DFT results

Calculations on chalcopyrite CdSnAs2 in I-42d with rVV10 yield a longitudinal sound speed of 3.76 km/s, a transverse sound speed cT of 1.99 km/s and a ΘD of 211 K. When CdSnAs2 (I-42d) is measured, the transverse speed of sound is 2.06 km/s and the Debye temperature is 228 K (chalcopyrite, ceramic, calorimetric, heat capacity). With r2SCAN+rVV10, we obtain for a (001) slab of Cs2MgCl4 in #62 (Cs-terminated, with 2 Cl beneath) an occupied surface-state energy relative to the VBM of 0.22 eV and a mean tensile surface stress (τ11 + τ22)/2 of 0.1 N/m. Calculations on WPtMo2S8 in #187 with HSE06+D3(BJ) yield a cell volume per atom of 17.0 Å3/atom. With r2SCAN+U, we obtain for MgMn5Ti(PO4)6 in P1 an E above hull of 82 meV atom⁻¹ and a density of 3.28 g/cm³. With DFT-PBEsol, we obtain for LaAuOS in #67 (remark: doubtful) a static εr of 20.5. With DFT-r2SCAN, we obtain for the (110) surface of LaAgW2O8 in C2/m (ending in O over O and LaAgO2, from the bulk band edges) a surface electron affinity χ of 3.19 eV. Calculations on Sr2FeNbO6 in Fm-3m with r2SCAN+U yield an E_f of -2.94 eV/atom. Calculations on Rb3CuPd2F9 in #12 with DFT-r2SCAN yield an E_f of -2.21 eV/atom. Calculations on CdAlSiAs3 in #144 with DFT-r2SCAN yield a shear modulus of 37 GPa and an E of 94 GPa. With r2SCAN+U, we obtain for elpasolite K2NaFeF6 an E above hull of 0.0 meV atom⁻¹ and a density of 3.16 g/cm³. Calculations on Ba(OH)2·H2O in #26 with r2SCAN+rVV10 yield a CBM effective mass of 0.52 m_0. With r2SCAN+rVV10, we obtain for P63/mmc V2AlC(0001) on P21 HfZrO4(102) [ferroelectric hafnia (210)] (remark: this method failed a lab check: work of separation) an interfacial work of separation of 1.99 J m⁻². With PBE0, we obtain for the complex formed by zirconium-site yttrium and hafnium-site lanthanum in ordered Hf0.5Zr0.5O2 in #7 (ordered alloy) (remark: the host may rearrange around La_Hf–Y_Zr(+2); the host may rearrange around La_Hf–Y_Zr(+1)) a double donor level (+2/+1) above Ev of 0.81 eV. With PET-MAD-S 1.6 (machine-learned potential), we obtain for InGaSbAs in #129 a frequency of the lowest Γ-point optical mode (negative values denote imaginary frequencies) of 35.60 cm^-1. With r2SCAN+D3(BJ)-ATM, we obtain for Sc2CdO4 in #160 a frequency of the lowest Γ-point optical mode (negative values denote imaginary frequencies) of 63.45 cm^-1, a ⟨ε∞⟩ of 4.321, an orientationally averaged refractive index in the long-wavelength limit of 2.079 and a Δn (ne − no) of 0.011. Calculations on magnesium-site lithium in brannerite-type MgV2O6 (optimal growth conditions for forming the defect) with r2SCAN with HSE06 band edges yield a ΔHf (EF = E_VBM + Eg/2) of 0.87 eV.